Simulation summary

formula & symmetry & case & experiment & method & remark & result \\
\hline
monazite-type lanthanum vanadate & - & vanadium self-interstitial & - & r2SCAN with HSE06 band edges & - & zero-phonon energy for hole capture at a centre of charge +2 2.58 eV; relaxation energy for hole capture in charge state +2 0.93 eV; average phonon energy ⟨ħω⟩ for hole trapping at a defect of charge +2 60 meV; lower bound on the Huang–Rhys factor S for hole capture in charge state +2 15.6; emission maximum assuming radiative hole capture by a center of charge +2 1.65 eV \\
Zn$_{2}$MgO$_{3}$ & I4/mmm, tetragonal & (001) in-plane biaxial strain of +0.8% & Zn2MgO3 (alloy, P63mc): band gap 3.99 eV (film, optical transmission) & B1WC & - & theoretical bandgap 3.04 eV \\
Pd$_{8}$BaP$_{2}$ & C2/m, monoclinic & - & - & DFT-r2SCAN & - & electronic DOS at the Fermi energy 0.35 per eV per atom \\
PbAc3Te2 & Immm & - & - & r2SCAN+rVV10 & - & per-atom electron population of the occupied Pb(6s) states 1.4; lead 6s band centre (filled states only, Fermi level at zero) -8.44 eV; per-atom electron population of the occupied Pb(6p) states 3.1; lead 6p band centre (filled states only, Fermi level at zero) -1.55 eV; per-atom electron population of the occupied Ac(6d) states 2.1; per-atom electron population of the occupied Ac(5f) states 0.3 \\
CdBaF$_{4}$ & Cmc2$_{1}$, orthorhombic & using the BaMgF$_{4}$ cell parameters & - & DFT-r2SCAN & - & lowest optical phonon frequency at Γ (imaginary shown as negative) 41.91 cm⁻¹; average high-frequency dielectric constant 2.549; long-wavelength refractive index n$_{∞}$ averaged over polarisation directions 1.597 \\
Zr(0001) on top of Ca$_{2}$SnO$_{4}$(010) & - & - & - & r2SCAN+rVV10 with HSE06 band edges & this method failed a lab check: a barrier's change between two metals on one substrate & n-type Schottky barrier height 0.195 eV; p-type Schottky barrier height 4.28 eV \\
MgCu$_{2}$O$_{4}$ & Pbcm, orthorhombic & - & - & DFT-r2SCAN & - & electric field gradient V$_{zz}$ at Cu -13.0 ×10²¹ V/m²; Cu-site field-gradient asymmetry parameter 0.09; Cu quadrupolar coupling magnitude 69.0 MHz; max. NQR freq. (Cu) 34.5 MHz; electric field gradient V$_{zz}$ at Mg 1.28 ×10²¹ V/m²; Mg-site field-gradient asymmetry parameter 0.93 \\
strontium nitride fluoride & Fd-3m, cubic & - & - & DFT-r2SCAN & - & mean vibrational wavenumber of the Sr sublattice 136 cm⁻¹; mean vibrational wavenumber of the N sublattice 347 cm⁻¹; mean vibrational wavenumber of the F sublattice 162 cm⁻¹ \\
CsC$_{4}$O$_{3}$N$_{2}$H$_{4}$I & P-1, triclinic & electron transport & - & r2SCAN with spin–orbit coupling & The electrons are so heavy that they may hop rather than move in bands, which the calculation assumes & maximum PF/τ at 300 K 1.3 ×10¹⁰ W/(m K² s); maximum PF/τ at 600 K 0.99 ×10¹⁰ W/(m K² s); maximum PF/τ at 900 K 0.78 ×10¹⁰ W/(m K² s) \\
NiNb$_{4}$Zr$_{4}$ & I4/mmm, tetragonal & - & - & DFT-r2SCAN & - & atomic volume 19.2 Å^3/atom \\
SnFe$_{6}$V$_{5}$ & Immm, orthorhombic & - & - & DFT-r2SCAN & - & density of states at the Fermi energy including spin-orbit interaction 0.71 per eV per atom \\
MgMoO$_{4}$·H$_{2}$O & P-1, triclinic & lithium incorporated on the magnesium sublattice (LiMg) & - & r2SCAN with HSE06 band edges & - & ZPL energy for electron capture by the 0 charge state 3.72 eV; structural relaxation energy after a defect of charge 0 captures an electron 2.30 eV; mean energy of the phonons coupled to electron capture by a center of charge 0 100 meV; Huang–Rhys factor (lower bound) for electron capture in the 0 charge state 22.9; classical barrier for nonradiative electron capture in the 0 charge state 0.22 eV; emission maximum assuming radiative electron capture by a center of charge 0 1.42 eV \\
GaAg$_{2}$LiF$_{6}$ & P2$_{1}$/c, monoclinic & - & - & DFT-HSE06 & - & theoretical bandgap 4.18 eV \\
Co2MnAl & P4/mmm & - & - & DFT-r2SCAN & - & electric field gradient V$_{zz}$ at Co -1.98 ×10²¹ V/m²; Co-site field-gradient asymmetry parameter 0.26; Co quadrupolar coupling magnitude 20.1 MHz; max. NQR freq. (Co) 4.28 MHz; electric field gradient V$_{zz}$ at Mn -0.56 ×10²¹ V/m²; Mn-site field-gradient asymmetry parameter 0.00 \\
iron trialuminide & P4$_{2}$/mnm, tetragonal & at 600 kelvin & - & DFT-r2SCAN & - & 50% thermal conductivity accumulation frequency at 100 nm grain size 101 cm⁻¹; 90% thermal conductivity accumulation frequency at 100 nm grain size 261 cm⁻¹ \\
NiMgTb & Cmcm, orthorhombic & neutral vacant nickel site (VNi), Ni-rich regime & - & DFT-r2SCAN & - & formation energy 0.99 eV \\